formula, symmetry, system, functional, theoretical band-gap energy [eV], experiment
Ta3PbC, "Cmcm, orthorhombic", -, SOGGA11, 0.0, -
YMgGa3, "Cmcm, orthorhombic", -, r2SCAN meta-GGA, 0.0, -
Fe8Al2Si, C2/m, "(100) surface, 5.0 Å film", HISS, 0.0, -
TiTa5Fe6, "Immm, orthorhombic", -, r2SCAN meta-GGA, 0.0, -
V2MoO8, "C2/m, monoclinic", pressure: 2 GPa, DFT-LDA, 0.0, -
LiGaS2, "Pna21, orthorhombic", r²SCAN-relaxed geometry, B3LYP, 4.5, band gap = 4.15 eV
Li5NBr2, "Immm, orthorhombic", applied [010]–[100] shear of +3.38%, B1WC, 3.3, -
Sr4ZrTi3O12, "P4/mmm, tetragonal", -, HSE06 hybrid DFT, 3.3, -
Ta16Os16Ir16Zn15Al, "I-43m, cubic", -, r2SCAN meta-GGA, 0.0, -
CaCoC, P21/c, -, HSE06 hybrid DFT, 0.0, -
ReIr5, "Cmmm, orthorhombic", -1.5% (001) biaxial strain, HSEsol, 0.0, -
AsSI, "P-1, triclinic", -, HSE06+D3(BJ), 2.0, -
Rb2ThIrO6, P63mc, -, HSE06 hybrid DFT, 2.0, -
Cs3Li2GaMo4O16, "I-42d, tetragonal", -, HSE06 hybrid DFT, 5.7, -
BaZnOS, "Cmcm, orthorhombic", -, PBE0, 4.1, "band gap = 3.9 eV (powder, diffuse reflectance)"
CaMgAg4Zn2, "R-3m, rhombohedral", -, r2SCAN meta-GGA, 0.0, -